compound; symmetry; case; method; remark; calculated band gap Eg [eV]; experiment
α-vanadia; -; -; HSE06; -; 3.3; band gap = 2.34 eV
ordered Sn0.8Ge0.2Te0.8Se0.2; R3m; -; HSE06; -; 0.3; -
PtNi7Si4; P-3m1; at 5 GPa; r2SCAN; -; 0.0; -
WTaCSi; P3m1; in the WMoCSi lattice; WC; -; 0.0; -
ScInAlN3; P3m1; -; PBE0; -; 3.6; -
HfZrVN3; P3m1; -; PBE; doubtful; 0.0; -
zinc-blende ZnS; F-43m; -; HSE06; -; 3.4; band gap = 3.67 eV (zinc-blende, 298 K, direct, optical absorption)
β-cuprous chloride; -; uniaxial strain ε = +1% along [1-100]; HSE06; -; 2.4; unstrained CuCl (F-43m): band gap = 3.35 eV (bulk)
LaAuSb2; P4/nmm; -; revTPSS; -; 0.0; band gap = 0 eV (a metal, no gap)
Ni5V2O9F3; P1; -; HSE06; -; 2.3; -
Cu3MgScS4; P-43m; -; r2SCAN; -; 1.9; -
NaO2; P21/c; -; PBE; -; 0.0; -